[lab-measured] UH14C3S2N2O11 (P-1, 66 atoms per cell, 150 K, diffraction): conventional cell volume = 604.3 Å³, or 9.16 Å³ per atom
[lab-measured] YbGeIr (Pnma, 12 atoms per cell, diffraction): conventional cell volume = 214.2 Å³, or 17.85 Å³ per atom
[lab-measured] CeCuAs2 (ZrCuSi2 type, P4/nmm, Z = 2, single crystal): conventional cell volume = 165.4 Å³, or 20.68 Å³ per atom
[lab-measured] ZnV2O4 (spinel, Fd-3m, 56 atoms per cell, powder, XRD): conventional cell volume = 594.6 Å³, or 10.62 Å³ per atom
[lab-measured] PrRh3C (cubic perovskite, Pm-3m, 5 atoms per cell, powder XRD): conventional cell volume = 73.4 Å³, or 14.68 Å³ per atom
[lab-measured] GdAgGe (P-62m, 9 atoms per cell, diffraction): conventional cell volume = 188.3 Å³, or 20.92 Å³ per atom
[lab-measured] SrMgP2O7 (P21/c, 44 atoms per cell, 293 K, diffraction): conventional cell volume = 559.5 Å³, or 12.72 Å³ per atom
[lab-measured] Cu15Si4 (ε, D8_6, I-43d, 76 atoms per cell): conventional cell volume = 909.9 Å³, or 11.97 Å³ per atom
[lab-measured] Sr2CuH6O6 (P21/c, Z = 2, 296 K, diffraction): conventional cell volume = 288.2 Å³, or 9.61 Å³ per atom
[lab-measured] HgC2N2 (I-42d, 40 atoms per cell, diffraction): conventional cell volume = 825.7 Å³, or 20.64 Å³ per atom
[lab-measured] ZnS (R3m, hexagonal axes, 30 atoms per cell, diffraction): conventional cell volume = 595.5 Å³, or 19.85 Å³ per atom
[lab-measured] AuSb2 (C2 (pyrite type), Pa-3, Z = 4): conventional cell volume = 292.8 Å³, or 24.40 Å³ per atom
[lab-measured] Ni2P2O7 (P21/c, Z = 2, diffraction): conventional cell volume = 235.6 Å³, or 10.71 Å³ per atom
[lab-measured] NaC2O3N2H3 (P21/m, 22 atoms per cell, 150 K, diffraction): conventional cell volume = 220.7 Å³, or 10.03 Å³ per atom
[lab-measured] V4NiH4C4N2O10 (Cmcm, Z = 4, 273 K, diffraction): conventional cell volume = 1131 Å³, or 11.31 Å³ per atom
[lab-measured] In3Au10 (P63/m, 26 atoms per cell, diffraction): conventional cell volume = 460.4 Å³, or 17.71 Å³ per atom